Simulation summary

compound  symmetry  system  measured  method  remark  result
ordered ZnSiP₀.₅As₁.₅  C2, no. 5  (001)-plane biaxial strain: +2%  -  DD-RSH-CAM  -  calculated direct band gap 1.822 eV
carbon dioxide  C222₁, no. 20  -  -  DFT (PBEsol)  -  calculated direct band gap 6.912 eV
GaBNAs  P6̄m2, no. 187  -  -  LC-ωPBE  -  calculated direct band gap 4.349 eV
NaKHgTe  F4̄3m, no. 216  -  -  DSH  -  calculated direct band gap 1.993 eV
CdLuNO  Pmma, no. 51  -  -  r²SCAN-L  -  calculated direct band gap 0.728 eV
CaCuAs  P6₃/mmc, no. 194  -  -  AM05  doubtful: the gap is so narrow that the bands may be crossed or inverted  calculated direct band gap 0.743 eV
calcium wolframate  I4₁/a, no. 88  -  -  HLE17  -  calculated direct band gap 4.157 eV
Ca2Al2Se5  P-3m1  -  -  GW (G₀W₀@r²SCAN)  -  calculated direct band gap 2.403 eV
perovskite strontium hafnium sulfide  Pnma, no. 62  (100) surface, film thickness 3.5 Å  -  r²SCAN+D3(BJ)+SOC  -  calculated direct band gap 0.842 eV
ordered Ba₀.₅Sr₀.₅TiO₃  P4/mmm, no. 123  -  Ba0.5Sr0.5TiO3 (alloy, Pm-3m): smallest direct gap 3.96 eV (film, optical transmittance)  PBE0  -  calculated direct band gap 4.134 eV
CuAu-ordered CuAlSe2  P-4m2  -  CuAlSe2 (chalcopyrite, I-42d): band gap 2.67 eV  hybrid DFT (HSE06)  -  calculated direct band gap 1.929 eV
PbBrI  P2₁/m, no. 11  -  -  TASK  -  calculated direct band gap 3.957 eV
LiAgPb₂Cl₆  R3, no. 146  -  -  hybrid DFT (HSE06)  -  calculated direct band gap 4.725 eV
BaSrCl4  P4/mmm  +2.4% biaxial strain in the (110) plane  -  hybrid DFT (HSE06)  -  calculated direct band gap 6.377 eV; directional harmonic mean hole mass ⟨1/m_h*⟩⁻¹ 1.096 m_e; strain energy E_s 7.284 meV atom⁻¹; average in-plane stress (tensile positive) 1.548 GPa
ordered RbLiSe₀.₅Te₀.₅  P4mm, no. 99  at the lattice parameters of K₂Li₂SeTe  -  hybrid DFT (HSE06)  -  calculated direct band gap 3.431 eV
P₄N₆O  Pnnm, no. 58  (010) surface, film thickness 6.9 Å  -  hybrid DFT (HSE06)  -  calculated direct band gap 4.019 eV
C₅H₃ClN₂O₂  P1, no. 1  P = 8 GPa  -  HSE06+D3(BJ)  -  calculated direct band gap 3.343 eV
Cd3ZnS2Te2  R3m  -  -  BEEF-vdW  doubtful: the gap is so narrow that the bands may be crossed or inverted  calculated direct band gap 0.087 eV
ordered Hg₀.₂Zn₀.₈S₀.₂Se₀.₈  R3m, no. 160  (101̄0)-plane biaxial strain: +1%  -  hybrid DFT (HSE06)  -  calculated direct band gap 1.090 eV; strain energy E_s 1.568 meV atom⁻¹; average in-plane stress (tensile positive) 1.053 GPa
germanium oxide  P2₁/c, no. 14  -  GeO2 (rutile, P42/mnm): band gap 4.68 eV  DD-r²SCANH  -  calculated direct band gap 8.045 eV
ScBiO₄  C2/c, no. 15  -  -  hybrid DFT (HSE06)  -  calculated direct band gap 2.594 eV
BaMg₂O₃  Immm, no. 71  -  -  optB88-vdW  -  calculated direct band gap 3.458 eV
AlB₅N₆  R3, no. 146  -  -  hybrid DFT (HSE06)  -  calculated direct band gap 7.035 eV
C6H8P2  P21/c  -  -  rVV10  -  calculated direct band gap 1.188 eV
ordered Cs₂CaTe₁.₅S₀.₅  Cm, no. 8  shear strain of +3% between the [001] and [010] directions  -  hybrid DFT (HSE06)  -  calculated direct band gap 3.252 eV
Hf₂CN₄  P3̄m1, no. 164  +1% [0001] uniaxial strain  -  hybrid DFT (HSE06)  -  calculated direct band gap 3.882 eV; strain energy E_s 1.033 meV atom⁻¹; uniaxial stress (tension positive) 2.913 GPa
Cs2SiF6  Fm-3m  -1% biaxial strain in the (111) plane  -  DFT (r2SCAN)  -  calculated direct band gap 8.146 eV
Li2GeF6  P-31m  -  -  DD-RSH-CAM  -  calculated direct band gap 13.79 eV
C₂HCl₅  Pnma, no. 62  P = 0.5 GPa  -  HSE06+D3  -  calculated direct band gap 6.303 eV
MgSn2S3  Immm  on the lattice of MgPb2S3  -  B1WC  -  calculated direct band gap 1.367 eV
H  P63/mmc  -  H2 (solid, P63/mmc): band gap 15.0 eV (solid molecular hydrogen)  r²SCAN+D3(BJ)  -  calculated direct band gap 9.548 eV
C₁₀H₆F₆N₂O₂  P1̄, no. 2  -  -  revM11  -  calculated direct band gap 9.357 eV